DFT results

When PtPd2Cd (C2/m) (+2.25% biaxial strain in the (100) plane) is calculated with PET-MAD-S 1.6 (machine-learned potential), the average volume per atom is 16.4 Å^3/atom.

When Ca2InSbTe4 (Cmmm) is calculated with r²SCAN+rVV10, the average volume per atom is 31.9 Å^3/atom.

We ran GGA-PBEsol on cubic diamond (carbon) (pressurized to 8 GPa) and found that its average volume per atom is 5.5 Å^3/atom. As measured, C (Fd-3m) at ambient pressure has a volume of 5.67 Å³/atom (303 K, diffraction).

We ran GGA-PBEsol on TiAl₂Ru₃ (P4/mmm, No. 123) and found that its average volume per atom is 13.5 Å^3/atom.

When Cs₂CuTaS₄ (Fddd, No. 70) is calculated with HSEsol, the average volume per atom is 30.3 Å^3/atom.

When GaAl2P2As (P3m1) is calculated with PBEsol+D3(BJ), the average volume per atom is 20.8 Å^3/atom.

We ran r²SCAN+rVV10 on PdSnSe (Pca21) and found that its average volume per atom is 20.8 Å^3/atom.

When Cs₃MnO₃ (P1̄, No. 2) is calculated with r²SCAN, the average volume per atom is 23.6 Å^3/atom.

When H-phase Ti₂AlN is calculated with GGA-PBE, the average volume per atom is 13.2 Å^3/atom.

When WC-type niobium nitride (under uniaxial strain of +2% in the [112̄0] direction) is calculated with GGA-PBE, the average volume per atom is 11.1 Å^3/atom. When unstrained NbN (P-6m2) is measured, the volume is 10.44 Å³/atom (diffraction).

When B2 YZn is calculated with GGA-PBEsol, the average volume per atom is 21.8 Å^3/atom. Measurements on it find a volume of 22.56 Å³/atom (diffraction).

We ran GGA-PBEsol on GaBP₂ (P3̄m1, No. 164) and found that its average volume per atom is 14.2 Å^3/atom.

We ran GGA-PBEsol on otavite (CdCO3) (R-3c) (+1.5% uniaxial strain along [0001]) and found that its average volume per atom is 11.6 Å^3/atom. In experiments on unstrained CdCO3 (R-3c), the volume is 11.39 Å³/atom (diffraction).

We ran GGA-PBEsol on Ta₂WCN₂ (P3m1, No. 156) and found that its average volume per atom is 10.6 Å^3/atom.

When PdAuInSb (P3m1) is calculated with GGA-PBEsol, the average volume per atom is 21.0 Å^3/atom.

When LiAlGe (P4/nmm) is calculated with GGA-PBEsol, the average volume per atom is 18.0 Å^3/atom. As measured, LiAlGe (F-43m) has a volume of 17.81 Å³/atom (293 K, diffraction).